TaNb2Ga (P4/mmm) by r²SCAN -> average volume per atom 17.2 Å³/atom
C36H42O2 (P-1) by r2SCAN+rVV10 -> average volume per atom 7.9 Å³/atom
Nb0.5Ta0.5N (P-6m2), random alloy by r²SCAN -> average volume per atom 10.8 Å³/atom
TbAuAl (Pnma) by r²SCAN -> average volume per atom 20.8 Å³/atom
LaY4Sb5 (Immm) by r2SCAN+rVV10 -> average volume per atom 30.6 Å³/atom
K2Mg2SbP (P21/m), 2 + 2 superlattice by r²SCAN -> average volume per atom 28.5 Å³/atom
SrCuAs (P-6m2) by GGA-PBEsol -> average volume per atom 21.8 Å³/atom
vanadyl arsenate (VAsO5) (C2) by r²SCAN -> average volume per atom 19.2 Å³/atom; vs lab value: VAsO5 (P21/c): volume = 11.92 Å³/atom (298 K, diffraction)